According to HSE06 hybrid DFT, Ti19O30 (space group P1) has a largest absolute integrated magnetization in any Ti atomic sphere of 0.66 μB.
When CoO6Sr2Te (P21/c) is measured, the ordered moment is 2.25 μB (for Co, 4 K, neutron powder diffraction). At the HSE06 hybrid DFT level, double perovskite CoO₆Sr₂Te shows a largest absolute integrated magnetization in any Co atomic sphere of 2.63 μB.
At the HSE06 hybrid DFT level, Ag₃CuSb₃Se₈ (space group R-3m, #166) shows a largest absolute integrated magnetization in any Cu atomic sphere of 0.38 μB and a largest absolute integrated magnetization in any Se atomic sphere of 0.12 μB.
At the HSE06 hybrid DFT level, O₇Si₂TiY (space group C2, #5) shows a largest absolute integrated magnetization in any Ti atomic sphere of 0.72 μB.
According to HSE06 hybrid DFT, Br₆KMo (space group C2/c, #15) has a largest absolute integrated magnetization in any Mo atomic sphere of 0.83 μB.
At the HSE06 hybrid DFT level, Cl₆Cs₂CuHg (space group I4/mmm, #139) shows a largest absolute integrated magnetization in any Cu atomic sphere of 0.63 μB.
According to HSE06 hybrid DFT, AlAsNi₆ (space group P4/mmm, #123) has a largest absolute integrated magnetization in any Ni atomic sphere of 0.79 μB.
According to HSE06 hybrid DFT, CrF₆La (space group Fm-3m, #225) has a largest absolute integrated magnetization in any Cr atomic sphere of 2.43 μB.
According to HSE06 hybrid DFT, ClF₂KMn (space group P4/mmm, #123) has a largest absolute integrated magnetization in any Mn atomic sphere of 4.24 μB.
According to HSE06 hybrid DFT, Ba₃CrHf₂O₉ (space group C2/m, #12) has a largest absolute integrated magnetization in any Cr atomic sphere of 1.72 μB.
At the HSE06 hybrid DFT level, Cl₂CrF (space group Immm, #71) shows a largest absolute integrated magnetization in any Cr atomic sphere of 2.44 μB.
According to HSE06 hybrid DFT, YFeO4 (space group I41/amd) has a largest absolute integrated magnetization in any Fe atomic sphere of 2.32 μB.
At the HSE06 hybrid DFT level, CaMg₁₄O₁₆Ti (space group Pmmm, #47) shows a largest absolute integrated magnetization in any Ti atomic sphere of 1.26 μB.
At the HSE06 hybrid DFT level, La₃O₆Ti (space group Cmc2₁, #36) shows a largest absolute integrated magnetization in any Ti atomic sphere of 0.63 μB.
According to HSE06 hybrid DFT, Br₆CdCsU (space group P312, #149) has a largest absolute integrated magnetization in any U atomic sphere of 2.79 μB.
At the HSE06 hybrid DFT level, F₇InK₃ (space group Cm, #8) shows a largest absolute integrated magnetization in any F atomic sphere of 0.48 μB.
At the HSE06 hybrid DFT level, BaO₅V₂ (space group Pmmn, #59) shows a largest absolute integrated magnetization in any V atomic sphere of 0.71 μB.
At the HSE06 hybrid DFT level, Cs₂F₆La (space group P-62m, #189) shows a largest absolute integrated magnetization in any F atomic sphere of 0.22 μB.
According to HSE06 hybrid DFT, NpO₂F₂ (neptunyl(VI) fluoride) (space group R-3m, #166) has a largest absolute integrated magnetization in any Np atomic sphere of 0.76 μB.
According to HSE06 hybrid DFT, MnO₄Rb₂Sn (space group I-4, #82) has a largest absolute integrated magnetization in any Mn atomic sphere of 4.05 μB.
At the HSE06 hybrid DFT level, Br₄Cl₂CrRb₂ (space group Cmme, #67) shows a largest absolute integrated magnetization in any Cr atomic sphere of 2.78 μB and a largest absolute integrated magnetization in any Br atomic sphere of 0.24 μB.
At the HSE06 hybrid DFT level, CeCr₄Mn₃O₁₂ (space group Im-3, #204) shows a largest absolute integrated magnetization in any Mn atomic sphere of 3.41 μB, a largest absolute integrated magnetization in any Cr atomic sphere of 2.44 μB and a largest absolute integrated magnetization in any Ce atomic sphere of 0.94 μB.
At the HSE06 hybrid DFT level, CuIrF6 (space group P-1) shows a largest absolute integrated magnetization in any Cu atomic sphere of 0.84 μB and a largest absolute integrated magnetization in any Ir atomic sphere of 0.54 μB.
According to HSE06 hybrid DFT, O₆PtRbTe (space group P312, #149) has a largest absolute integrated magnetization in any Pt atomic sphere of 0.33 μB and a largest absolute integrated magnetization in any O atomic sphere of 0.21 μB.
At the HSE06 hybrid DFT level, KSrCu2Cl6 (space group P-1) shows a largest absolute integrated magnetization in any Cu atomic sphere of 0.37 μB.
According to HSE06 hybrid DFT, F₁₅Fe₅K₃ (space group Pbam, #55) has a largest absolute integrated magnetization in any Fe atomic sphere of 4.10 μB and a largest absolute integrated magnetization in any F atomic sphere of 0.12 μB.
According to HSE06 hybrid DFT, Ba₂MoO₆Tm (space group I4/mmm, #139) (remark: 4f moments left out) has a largest absolute integrated magnetization in any Mo atomic sphere of 0.49 μB.
According to HSE06 hybrid DFT, Fe₆O₃₄P₈Rb₇Sm (space group P-1, #2) (remark: 4f moments left out) has a largest absolute integrated magnetization in any Fe atomic sphere of 4.03 μB and a largest absolute integrated magnetization in any O atomic sphere of 0.10 μB.
According to HSE06 hybrid DFT, Br₅CaCoRb (space group C2/c, #15) has a largest absolute integrated magnetization in any Co atomic sphere of 2.63 μB.
At the HSE06 hybrid DFT level, BaNiO₅Tm₂ (space group Pnma, #62) (remark: 4f moments left out) shows a largest absolute integrated magnetization in any Ni atomic sphere of 1.62 μB.
At the HSE06 hybrid DFT level, CoCrH₂O₄ (space group P-3m1, #164) shows a largest absolute integrated magnetization in any Cr atomic sphere of 2.43 μB.
At the HSE06 hybrid DFT level, CuFeO₇V₂ (space group C2, #5) shows a largest absolute integrated magnetization in any Fe atomic sphere of 4.00 μB.